Computed values

Calculations on Al6MgO10 (Cm, no. 8) with a hybrid's calculation of manganese's light (HSE06 ΔSCF on r2SCAN+U's structure, scaled to measurement) yield an emission energy Eem of Mn²⁺ of 2.31 eV.
Calculations on Be2MgSe3 (Cc, no. 9) with a hybrid's calculation of manganese's light (HSE06 ΔSCF on r2SCAN+U's structure, scaled to measurement) yield an emission energy Eem of Mn²⁺ of 2.072 eV.